With r2SCAN, we obtain for Ni₃In₂Se₂ in R3̄m a Drude plasma frequency in the a direction of 3.5 eV and a c-axis plasma frequency of 2.5 eV. Calculations on C₅H₄OS₃ in P2₁/c with r2SCAN+rVV10 yield a hull distance of 211 meV per atom, a cohesive energy Ec of 4.70 eV/atom and a mass per unit volume of 1.87 g cm⁻³. With r2SCAN+U+rVV10, we obtain for Cs3MoCl6 in P-31c a mean Bader atomic volume of cesium of 38.8 Å3, a mean Bader atomic volume of molybdenum of 14.2 Å3 and a mean Bader atomic volume of chlorine of 34.1 Å3. Calculations on Zn3Mn9O16 in P-4m2 with r2SCAN+U and HSE06 yield a square of the largest thickness-shear coupling factor k of 0.1 %, a maximum e31,f of a clamped film of 0.09 C/m2 and a maximum piezoelectric energy-harvesting figure of merit (FOM) of 0.08 GPa. Calculations on AuAlTe in C2/m (at 600 K) with r2SCAN+rVV10 yield a cutoff frequency for 50% of the phonon heat transport of 30 cm^-1 and a cutoff frequency for 90% of the phonon heat transport of 72 cm^-1. Calculations on KLuO₂ in P6₃/mmc with MACE-MPA-0 (machine-learned potential) yield a lowest optical phonon frequency at Γ (imaginary shown as negative) of 39.25 cm^-1. Calculations on Mn2Ge in P63/mmc (-1% biaxial strain in the (0001) plane) with r2SCAN+SOC yield a density of states N(E) averaged over approximately EF ± 0.2 eV of 0.447 states/eV per atom, a largest atomic spin magnetic moment of 3.359 μB and a largest single-atom μ_orb (magnitude) of 0.014 μB. In the lab, TmPO4 (I41/amd) shows a Young's modulus of 162 GPa (polycrystal, 98% dense) and a Poisson's ratio of 0.303 (polycrystal, 98% dense). With optB86b-vdW, we obtain for thulium(III) phosphate in I4₁/amd a shear modulus (isotropic average) of 71.6 GPa, a Young's modulus (isotropic average) of 187 GPa, a polycrystalline Poisson's ratio ν of 0.304, an elastic stiffness c11 of 301 GPa, an elastic stiffness c12 of 33.4 GPa and an elastic stiffness c13 of 102 GPa. With r2SCAN, we obtain for Sr3GeO5 in P-43m an electron occupation of the 4s subshell per germanium atom of 0.5, a barycentre of the filled part of the Ge 4s band referenced to the valence band edge Ev of -7.04 eV, an electron occupation of the 4p subshell per germanium atom of 1.0, a barycentre of the filled part of the Ge 4p band referenced to the valence band edge Ev of -4.33 eV, an electron occupation of the 2p subshell per oxygen atom of 5.2 and a barycentre of the filled part of the O 2p band referenced to the valence band edge Ev of -2.31 eV. Calculations on Ba₃Mg₃CdAu₄ in Cm with PBEsol yield an E_form of -0.6 eV/atom. Calculations on Ca₃In₂Sn₃ in Cmcm with r2SCAN yield a C_abs/V of a small sphere in water (400–700 nm) of 13 μm²/μm³ and a C_abs/V of a small sphere in water (700–1350 nm) of 4.7 μm²/μm³. Calculations on the (110) facet of ZnBeS₂ in Pna2₁ (top layer Zn, then S, from the bulk band edges) with r2SCAN yield a VBM depth below vacuum of 6.5 eV. With r2SCAN, we obtain for MgAg2Ga6 in P6/mmm a reflectivity (450 nm) of 84 %, a reflectivity (550 nm) of 87 %, a reflectivity (633 nm) of 89 % and a reflectivity (650 nm) of 89 %. Calculations on Mo₅RuAgAl in Pmm2 with rev-vdW-DF2 yield a density of states N(E) averaged over approximately EF ± 0.2 eV of 0.645 states/eV per atom. Calculations on a Mg-for-In substitution in chalcopyrite In₀.₅Al₀.₅As in I4̄2d with DD-RSH-CAM yield a trap level Et − Ev (0/-1) of 0.04 eV and a trap depth Ec − Et (0/-1) of 1.76 eV. With r2SCAN + SOC, we obtain for Na₃AlAs₂ in Ibam an intrinsic Seebeck coefficient at 900 K with DOS scattering of -778 μV/K. With r2SCAN, we obtain for the (100) facet of Sr₆Mg₂N in Fm3̄m (top layer Sr, then 2 Mg) a work function of 2.6 eV. Calculations on a N-for-S substitution in Cu₂CdGeTeS₃ in Cm (site 2a at 0.88 0 0.73) with HSE06 yield a trap level Et − Ev (0/-1) of 0.71 eV and a trap depth Ec − Et (0/-1) of 0.49 eV. Calculations on ZnAl₄As₄S in R3m (-3.6% biaxial strain in the (0001) plane) with HSE06 yield a lattice constant a of 3.850 Å, a lattice constant c of 49.62 Å, a mass per unit volume of 3.950 g cm⁻³, an average nearest-neighbour interatomic distance of 2.372 Å, a minimum distance from Zn to its nearest neighbors of 2.400 Å and a longest Zn–neighbour distance in the first coordination sphere of 2.407 Å. With r2SCAN+rVV10, we obtain for C₈H₁₇NSSi in P1̄ a hole effective mass at 3° from the b axis of 7.7 m₀ and an effective mass of holes at 11° to the bc-plane normal of 20 m₀. Calculations on a Sn-for-Bi substitution in Ca₅Bi₃F in I4/mcm (site 4a at 0 0 0.25) with r2SCAN+rVV10 with HSE06 band edges yield a trap level Et − Ev (0/-1) of 0.01 eV and a trap depth Ec − Et (0/-1) of 0.42 eV. Calculations on electrons in BaCa₂Sb₂ in P3̄m1 with HSE06 + SOC yield a peak relaxation-time-normalized power factor at 300 K of 11 ×10¹⁰ W/(m K² s), a peak relaxation-time-normalized power factor at 600 K of 29 ×10¹⁰ W/(m K² s) and a peak relaxation-time-normalized power factor at 900 K of 46 ×10¹⁰ W/(m K² s). Calculations on BeCdSeTe in Pmm2 (+1.5% biaxial strain in the (100) plane, other dimensions held) with r2SCAN yield a lowest optical phonon frequency at Γ (imaginary shown as negative) of 67.69 cm^-1. Calculations on CaCuO₂ in Cmmm (+3% biaxial strain in the (010) plane) with LDA yield a density of states N(E) averaged over approximately EF ± 0.2 eV of 0.271 states/eV per atom.